According to r²SCAN, NbPd14Sc (P4/mmm) has an E_hull of 36 meV atom⁻¹, an atomisation energy per atom of 4.60 eV/atom, a density of states at the Fermi level of 0.94 per eV per atom, a bare linear specific-heat coefficient γ_b of 35.5 mJ/(mol K²) and a volumetric mass density of 11.1 g/cc.

According to r²SCAN, C49 zirconium disilicide (ZrSi2) has a constant-volume heat capacity (Cv, 50 K) of 6.9 J/(mol K), a constant-volume heat capacity (Cv, 100 K) of 29.4 J/(mol K), a constant-volume heat capacity (Cv, 200 K) of 56.1 J/(mol K), a constant-volume heat capacity (Cv, 298 K) of 65.4 J/(mol K), a constant-volume heat capacity (Cv, 600 K) of 72.3 J/(mol K) and a constant-volume heat capacity (Cv, 1000 K) of 73.8 J/(mol K). When it is measured, the heat capacity is 64.4 J/(mol K) (298 K).

At the PET-MAD, harmonic, at constant volume, on a structure that the potential relaxed and DFT didn't level, BaN4Ti2Zn (Pc) shows a MLIP harmonic C_V(298 K) of 152.8 J/(mol K).

According to r²SCAN, ordered Zr0.5Ti0.5Ni (P21/m) has an E_hull of 5 meV atom⁻¹, an atomisation energy per atom of 5.34 eV/atom, a density of states at the Fermi level of 0.61 per eV per atom, a bare linear specific-heat coefficient γ_b of 2.86 mJ/(mol K²) and a volumetric mass density of 7.08 g/cc.

According to r2SCAN+rVV10, quasi-harmonic to first order, at constant pressure, with the electrons' part, if any, La3Se4 (I-43d) has a C_P (r²SCAN, T = 300 K) of 178.5 J/(mol K).

At the PBEsol level, MoNb2Ta (Pmmm) shows a lowest optical-branch frequency at the BZ center (negative for an imaginary mode) of 145.1 1/cm, a mean coefficient of linear thermal expansion at T = 300 K of 6.423 ppm/°C, a mode-averaged Grüneisen parameter at T = 300 K of 1.710, a Cp (300 K) of 98.32 J/(mol K) and an entropy at 298.15 K of 133.88 J/(mol K).

At the r2SCAN+rVV10 level, LaBiIn2Te4 (P2/m) shows a phonon contribution to the entropy (T = 50 K) of 104.0 J/(mol K), a phonon contribution to the entropy (T = 100 K) of 216.0 J/(mol K), a phonon contribution to the entropy (T = 200 K) of 346.4 J/(mol K), a phonon contribution to the entropy (T = 298 K) of 424.8 J/(mol K), a phonon contribution to the entropy (T = 600 K) of 563.2 J/(mol K) and a phonon contribution to the entropy (T = 1000 K) of 664.8 J/(mol K).

According to r²SCAN, CuInNi2 (P4/mmm) has a lowest optical-branch frequency at the BZ center (negative for an imaginary mode) of 129.0 1/cm, a mean coefficient of linear thermal expansion at T = 300 K of 13.37 ppm/°C, a mode-averaged Grüneisen parameter at T = 300 K of 2.121, a Cp (300 K) of 97.80 J/(mol K) and an entropy at 298.15 K of 133.28 J/(mol K).

According to PBEsol+DMFT, the (001) surface of CoPt (P4/nmm) (14.4 Å film) has an electronic specific-heat coefficient γ of 46.02 mJ/(mol K²).

According to r²SCAN, Ba4Pd3 (R-3m) has an E_hull of 41 meV atom⁻¹, an atomisation energy per atom of 3.41 eV/atom, a density of states at the Fermi level of 0.41 per eV per atom, a bare linear specific-heat coefficient γ_b of 6.72 mJ/(mol K²) and a volumetric mass density of 6.20 g/cc.

According to PBEsol+DMFT, an Ag2FeLa5(010) slab (Pbam) (film thickness 18.3 Å) has an electronic specific-heat coefficient γ of 20.288 mJ/(mol K²).

According to r²SCAN, Au4Ca3Zn7 (C2/m) has an E_hull of 4 meV atom⁻¹, an atomisation energy per atom of 2.67 eV/atom, a density of states at the Fermi level of 0.38 per eV per atom, a bare linear specific-heat coefficient γ_b of 12.5 mJ/(mol K²), a volumetric mass density of 8.56 g/cc and a formation enthalpy with spin-orbit coupling of -0.522 eV/atom.

According to r²SCAN, Eu8In3 (P-1) has an E_hull of 0.0 meV atom⁻¹, an atomisation energy per atom of 2.64 eV/atom, a density of states at the Fermi level of 0.68 per eV per atom, a bare linear specific-heat coefficient γ_b of 17.7 mJ/(mol K²) and a volumetric mass density of 6.71 g/cc.

According to r²SCAN, spinel Co2FeS4 has a phonon contribution to the entropy (T = 50 K) of 6.3 J/(mol K), a phonon contribution to the entropy (T = 100 K) of 32.9 J/(mol K), a phonon contribution to the entropy (T = 200 K) of 101.5 J/(mol K), a phonon contribution to the entropy (T = 298 K) of 158.2 J/(mol K), a phonon contribution to the entropy (T = 600 K) of 270.9 J/(mol K) and a phonon contribution to the entropy (T = 1000 K) of 357.7 J/(mol K).

According to r²SCAN, AgBi2ClS3 (P21/m) has a constant-volume heat capacity (Cv, 50 K) of 76.3 J/(mol K), a constant-volume heat capacity (Cv, 100 K) of 125.3 J/(mol K), a constant-volume heat capacity (Cv, 200 K) of 157.5 J/(mol K), a constant-volume heat capacity (Cv, 298 K) of 166.6 J/(mol K), a constant-volume heat capacity (Cv, 600 K) of 172.2 J/(mol K) and a constant-volume heat capacity (Cv, 1000 K) of 173.6 J/(mol K).

According to r²SCAN, Cu2Ga5La (Immm) has an E_hull of 49 meV atom⁻¹, an atomisation energy per atom of 3.62 eV/atom, a density of states at the Fermi level of 0.26 per eV per atom, a bare linear specific-heat coefficient γ_b of 4.88 mJ/(mol K²) and a volumetric mass density of 7.30 g/cc.

At the r²SCAN level, Hf4ScSe8 (R-3m) shows an E_hull of 0.0 meV atom⁻¹, an atomisation energy per atom of 5.41 eV/atom, a density of states at the Fermi level of 0.34 per eV per atom, a bare linear specific-heat coefficient γ_b of 10.5 mJ/(mol K²), a volumetric mass density of 7.51 g/cc and a formation enthalpy with spin-orbit coupling of -1.580 eV/atom.

According to r²SCAN, CoNi8 (I4/mmm) has an E_hull of 0.0 meV atom⁻¹, an atomisation energy per atom of 4.67 eV/atom, a density of states at the Fermi level of 0.82 per eV per atom, a bare linear specific-heat coefficient γ_b of 17.46 mJ/(mol K²) and a volumetric mass density of 9.27 g/cc.

At the PBEsol+DMFT level, BDyPRu2 (Cmcm) shows an electronic specific-heat coefficient γ of 5.385 mJ/(mol K²).

According to r2SCAN+U, CaTi4O8 (P-1) has a phonon contribution to the entropy (T = 50 K) of 10 J/(mol K), a phonon contribution to the entropy (T = 100 K) of 44 J/(mol K), a phonon contribution to the entropy (T = 200 K) of 134 J/(mol K), a phonon contribution to the entropy (T = 298 K) of 220 J/(mol K), a phonon contribution to the entropy (T = 600 K) of 413 J/(mol K) and a phonon contribution to the entropy (T = 1000 K) of 571 J/(mol K).

According to r2SCAN+rVV10, copper(II) chloroaluminate (CuAl2Cl8) (P21/c) has a constant-volume heat capacity (Cv, 50 K) of 94 J/(mol K), a constant-volume heat capacity (Cv, 100 K) of 161 J/(mol K), a constant-volume heat capacity (Cv, 200 K) of 220 J/(mol K), a constant-volume heat capacity (Cv, 298 K) of 244 J/(mol K), a constant-volume heat capacity (Cv, 600 K) of 266 J/(mol K) and a constant-volume heat capacity (Cv, 1000 K) of 272 J/(mol K).

According to r²SCAN, orthorhombic LaInO3 (Pnma) has an average atomic volume at 300 K of 14.22 Å^3/atom, a theoretical density at a temperature of 300 K of 7.05 g/cc, a static-lattice bulk modulus of 158 GPa, a bulk modulus (0 K) of 155 GPa, a bulk modulus (300 K) of 152 GPa and a C_p(300 K) of 105.5 J/(mol K). Experiment gives it a volume of 13.97 Å³/atom (295 K, diffraction).

According to r²SCAN, Cu3GaHf2 (Fmmm) has an E_hull of 70 meV atom⁻¹, an atomisation energy per atom of 4.80 eV/atom, a density of states at the Fermi level of 0.69 per eV per atom, a bare linear specific-heat coefficient γ_b of 9.84 mJ/(mol K²), a volumetric mass density of 11.03 g/cc and a formation enthalpy with spin-orbit coupling of -0.253 eV/atom.

According to PBEsol+DMFT, FeIr3 (P63/mmc) (cell parameters taken from WIr3) has an electronic specific-heat coefficient γ of 29.856 mJ/(mol K²).